DFT results

| Crystal | Symmetry | System | Functional | Result | experiment |
|---|---|---|---|---|---|
| Ga5P3As2 | No. 160 | constrained to the In5P3As2 lattice | r2SCANh | computed electronic band gap 0.24 eV | unstrained GaAs0.4P0.6 (alloy, F-43m): band gap 2.1 eV (300 K) |
| Ag2TiTeO6 | No. 146 | - | r2SCAN | band gap Eg neglecting spin-orbit coupling (r2SCAN) 1.31 eV | - |
| Na2Zn11S12 | P-3m1 | - | r2SCAN+rVV10 | ΔEf -0.98 eV atom⁻¹ | - |
| TlCuFeF6 | No. 5 | - | HSE06 | maximum absolute site-projected moment within Fe spheres 4.07 μB; maximum absolute site-projected moment within Cu spheres 0.82 μB; maximum absolute site-projected moment within F spheres 0.12 μB | - |
| Ca2MnNi3Ge4 | No. 115 | - | r2SCAN | computed electronic band gap 0.00 eV | - |
| CaHfGeO5 | No. 15 | holes | HSE06 with spin–orbit coupling | thermopower S with 1e+18 carriers/cm³ at 300 K 677 μV K⁻¹; thermopower S with 1e+19 carriers/cm³ at 300 K 479 μV K⁻¹; thermopower S with 1e+20 carriers/cm³ at 300 K 287 μV K⁻¹; thermopower S with 1e+21 carriers/cm³ at 300 K 118 μV K⁻¹ | - |
| BaSr2TiO5(001) slab | No. 71 | outermost layer Sr, subsurface 2 O, from the bulk band edges | HSE06 | E_vac − E_CBM -1.63 eV | - |
| cubic Laves phase LuCo2 | No. 227 | - | r2SCAN | mean atoms-in-molecules (AIM) basin volume for Lu 13.9 Å3; mean atoms-in-molecules (AIM) basin volume for Co 15.0 Å3 | - |